Experimental results

When Fe3Pt (Pm-3m, 4 atoms per cell, diffraction) is measured, the unit cell volume is 57.96 Å³.
Researchers measured HfP2 (orthorhombic PbCl2-type, Pnma, 12 atoms per cell, single crystal, 300 K, Pnma setting, single-crystal x-ray diffraction) and found that its unit cell volume is 197.7 Å³.
When MnO2 (β, rutile type, P42/mnm, 6 atoms per cell) is measured, the unit cell volume is 55.24 Å³.
Researchers measured CeGa2 (C32, P6/mmm, Z = 1) and found that its unit cell volume is 69.34 Å³.
When CoF2 (rutile, P42/mnm, Z = 2) is measured, the unit cell volume is 70.03 Å³.
When RbO2 (I4/mmm, 6 atoms per cell, diffraction) is measured, the unit cell volume is 127.4 Å³.
When Rb6MnSe4 (P63mc, Z = 2, single crystal, single-crystal X-ray diffraction) is measured, the unit cell volume is 792.6 Å³.
When H3C4NF2 (Pbca, Z = 8, 120 K, diffraction) is measured, the unit cell volume is 831.6 Å³.
When CsMgF3 (9L perovskite, BaRuO3 type, R-3m, hexagonal axes, Z = 9, metastable high-pressure form I) is measured, the unit cell volume is 727.2 Å³.
When UCo2Si2 (ThCr2Si2 type, I4/mmm, 10 atoms per cell) is measured, the unit cell volume is 147.5 Å³.
Researchers measured SrCl2 (CaF2 type, Fm-3m, 12 atoms per cell) and found that its unit cell volume is 341.5 Å³.
Researchers measured NiMn (β, cubic, Pm-3m, 2 atoms per cell, powder, precipitate isolated from aged Fe-Ni-Mn martensite, X-ray diffraction) and found that its unit cell volume is 26.2 Å³.
When SnSb (NaCl type, Fm-3m, Z = 4) is measured, the unit cell volume is 231.5 Å³.
When MgH16C6O8 (P21/c, Z = 2, 293 K, diffraction) is measured, the unit cell volume is 549.7 Å³.
When HoCo2B2 (ThCr2Si2 type, I4/mmm, 10 atoms per cell) is measured, the unit cell volume is 116.7 Å³.
Researchers measured BaSrFe4O8 (P-31m, 14 atoms per cell, diffraction) and found that its unit cell volume is 204.7 Å³.
Researchers measured TlZnSClO4 (P21/c, 32 atoms per cell, diffraction) and found that its unit cell volume is 561.1 Å³.
When Ca2PtGe3 (P6/mmm, 12 atoms per cell) is measured, the unit cell volume is 261.6 Å³.
Researchers measured ReCr2O6 (trirutile, P42/mnm, 18 atoms per cell) and found that its unit cell volume is 184 Å³.
Researchers measured TiN (Fm-3m, Z = 4, diffraction) and found that its unit cell volume is 76.12 Å³.
Researchers measured Cs2NaPuCl6 (Fm-3m, Z = 4, X-ray powder diffraction) and found that its unit cell volume is 1291 Å³.
When Nb3B4 (Immm, 14 atoms per cell, diffraction) is measured, the unit cell volume is 153.7 Å³.
Researchers measured W2B (C16, I4/mcm, 12 atoms per cell) and found that its unit cell volume is 147.4 Å³.
Researchers measured CdFe2O4 (spinel, Fd-3m, Z = 8, 293 K) and found that its unit cell volume is 665.3 Å³.